Simulation summary

formula & symmetry & case & functional & remark & highest zone-center phonon frequency [cm-1] & expt. \\
\hline
KSnH & Ama2 & -2% biaxial strain in the (001) plane & HSE06 & without LO-TO splitting & 1550 & - \\
LiTlCl2 & Cmcm & +3% biaxial strain in the (010) plane & r2SCAN & without LO-TO splitting & 352 & - \\
Sc2HfTaO & P4/mmm & - & CHGNet 0.3.0 (machine-learned potential) & without LO-TO splitting & 174 & - \\
MoBO4 & I-4 & - & PET-OMat-S (machine-learned potential) & doubtful: it relaxed to a cell whose proportions differ from the given one's by over 8%; without LO-TO splitting & 954 & - \\
Nb4N5 & I4/m & - & r2SCAN & without LO-TO splitting & 650 & - \\
Sr2GaTaO6 (strontium gallium tantalate) & I4/m & - & r2SCANh & without LO-TO splitting & 871 & - \\
delafossite copper indium oxide & - & -1.5% uniaxial strain along [11-20] & MACE-MPA-0 (machine-learned potential) & without LO-TO splitting & 582 & unstrained CuInO2 (3-layer polytype, R-3m): highest zone-centre phonon 678 cm⁻¹ (powder, Raman) \\
SrLiN & I4mm & - & PET-OMAD-S+D3(BJ) (machine-learned potential) & without LO-TO splitting & 579 & - \\
Mg3P2 & P-3m1 & - & BEEF-vdW & without LO-TO splitting & 334 & - \\
In2Au3Sb5 & R3m & - & r2SCAN & without LO-TO splitting & 168 & - \\
rhombohedral tricalcium silicate & R3m & -3.6% biaxial strain in the (10-10) plane & PBEsol & without LO-TO splitting & 994 & - \\
Zr2VB4 & Immm & - & PET-OMAD-S (machine-learned potential) & without LO-TO splitting & 898 & - \\
Ta3AsP6O24 & R3 & - & r2SCAN & without LO-TO splitting & 1259 & - \\
ordered Hg0.25Cd0.75Te & Amm2 & on the lattice of HgZn3Te4 & r2SCAN & without LO-TO splitting & 198 & - \\
Si & C2/m & - & r2SCAN & without LO-TO splitting & 543 & Si (Fd-3m): highest zone-centre phonon 520 cm⁻¹ (Raman scattering) \\
Ti5Fe & P4/mmm & - & PBEsol & without LO-TO splitting & 312 & - \\